Calculated properties

GaCsP2 (space group Cmme, orthorhombic) by AMSET without the carriers' screening of phonons (r2SCAN's bands fitted to HSE06's, with spin-orbit coupling) -> Fröhlich scattering fraction for holes in the impurity-free crystal at 900 K 90 %, best-to-worst-axis S²σ ratio at 900 K from AMSET, at the hole concentration that maximises the best-axis S²σ 201.9, maximum p-type power factor along the best axis at 900 K from AMSET 23.8 μW/(cm K²), electrical conductivity σ computed with AMSET for 10¹⁹ cm⁻³ hole doping at 900 K 6 S/cm, AMSET-calculated mobility at 900 K for a hole concentration of 10¹⁹ cm⁻³ 4 cm²/Vs
Au3Ca4Ge (space group Pmm2, orthorhombic) by r²SCAN -> single-crystal elastic constant C44 23.4 GPa, single-crystal elastic constant C55 14.7 GPa, single-crystal elastic constant C66 36.1 GPa
ZrMg2O4 (space group Pbam, orthorhombic) by the learned potential PET-MAD, at its own relaxed structure and not DFT's -> equilibrium volume predicted by a machine-learned interatomic potential 11.45 Å³/atom, MLIP formation energy (MLIP-relaxed structures) -3.190 eV per atom, ΔE_MLIP vs. competing phases (all phases MLIP-relaxed) 126 meV atom⁻¹
C4H8N12O6 (space group P2_1/c, monoclinic) by r2SCAN+rVV10 -> V/N 9 Å³/atom; vs experiment: volume = 10.07 Å³/atom (293 K, diffraction)